DFT results

At the DFT (LDA) level, the (110) surface of UAs (space group Pm-3m) (7.3 Å film) shows a calculated energy band gap of 0.0 eV. As measured, bulk UAs (Fm-3m) has a band gap of 0 eV (a metal, no gap).

At the HISS level, NbTiC (space group P3m1) (P3m1 chemical order, 50% hetero-pairs) shows a calculated energy band gap of 0.0 eV.

At the hybrid DFT (HSE06) level, IrK3F8 (space group I4/mmm) shows a calculated energy band gap of 4.6 eV.

According to hybrid DFT (HSE06), AgYFr2I6 (space group Fm-3m) has a calculated energy band gap of 3.7 eV.

According to rev-vdW-DF2, α-BeI2 (space group Ibam) has a calculated energy band gap of 3.7 eV.

According to DFT-PBEsol, RhNb3 (space group Pm-3n) has a calculated energy band gap of 0.0 eV. When it is measured, the band gap is 0 eV (A15, a metal, no gap).

At the PBE0 level, sphalerite-type CdTe shows a calculated energy band gap of 2.1 eV. In the lab, CdTe (F-43m) shows a band gap of 1.44 eV (cubic, direct).

At the an optimally tuned hybrid with spin-orbit coupling level, WLuN3 (space group R3c) shows a calculated energy band gap of 2.1 eV.

At the GW (G0W0@HSE06) level, 3R-AlAgO2 shows a calculated energy band gap of 3.3 eV. In the lab, it shows an optical gap of 3.6 eV (powder, diffuse reflectance).

At the hybrid DFT (HSE06) level, BiIn4Sb2Se (space group I-42m) (biaxial ε_∥ = -1%, (100) plane) shows a calculated energy band gap of 0.0 eV.

At the hybrid DFT (HSE06) level, aluminate sodalite Al6Cd4O12Te shows a calculated energy band gap of 3.9 eV.

At the MS-PBEl level, W5Au (space group Cmmm) shows a calculated energy band gap of 0.0 eV.